DFT results

When Li2CeO3 (Cmmm) is calculated with HSE06 hybrid DFT, the calculated E_gap is 4.3 eV.
When orthorhombic Y4BCl6 (Pbam, #55) is calculated with r²SCAN+rVV10, the calculated E_gap is 0.0 eV.
We ran GW (G₀W₀@r²SCAN) on monoclinic In2SrO4 (C2/m, #12) (same cell size and shape as SrBi2O4) and found that its calculated E_gap is 1.9 eV. Measurements on unstrained In2SrO4 (tunnel structure, Pnma) find a band gap of 3.6 eV.
We ran an optimally tuned hybrid with spin-orbit coupling on tetragonal AlCd2CuSe4 (I-4, #82) and found that its calculated E_gap is 2.1 eV.
We ran DFT (PBEsol) on cubic SnFe3 (Pm-3m, #221) and found that its calculated E_gap is 0.0 eV.
When tetragonal SrCsH2F (P4/mmm, #123) (0.5 GPa) is calculated with DFT (PBEsol), the calculated E_gap is 2.4 eV.
When triclinic Ga2AgLiSe3Te (P1, #1) (same cell size and shape as LiAgAl2Se3Te) is calculated with vdW-DF-cx, the calculated E_gap is 1.2 eV.
We ran an optimally tuned hybrid with spin-orbit coupling on orthorhombic InZnCsSe3 (Cmcm, #63) and found that its calculated E_gap is 2.3 eV.
We ran HSE06 hybrid DFT on monoclinic TaTbO4 (P2/c, #13) (remark: 4f levels left out) and found that its calculated E_gap is 5.7 eV. Experimentally, TaTbO4 (C2/c) has a band gap of 4.0 eV (optical transmittance).
When monoclinic GaLiCl4 (P2_1/c, #14) is calculated with HSE06 hybrid DFT, the calculated E_gap is 6.1 eV.
We ran r2SCAN meta-GGA on orthorhombic Rh5Ti2As (Pbam, #55) and found that its calculated E_gap is 0.0 eV.
When orthorhombic GaLiS2 is calculated with HSE06 hybrid DFT, the calculated E_gap is 4.2 eV. In experiments on it, the optical gap is 4.02 eV (at 80 K, from a Tauc plot of absorption, on a single crystal).
We ran HSE06 hybrid DFT on cubic Mg4Ag3KF12 (Im-3, #204) and found that its calculated E_gap is 4.6 eV.
When orthorhombic Al3PAs2 (Imm2, #44) ((001) plane strained biaxially by +1.5%) is calculated with B3LYP, the calculated E_gap is 2.6 eV.
We ran evGW@r²SCAN on tetragonal ordered Sn0.5Ge0.5Se2 (I-4, #82) (SL with (m, n) = (3, 3)) and found that its calculated E_gap is 2.9 eV.
When trigonal Cs3SrB2O6 (P-3m1, #164) is calculated with HSE06 hybrid DFT, the calculated E_gap is 0.0 eV.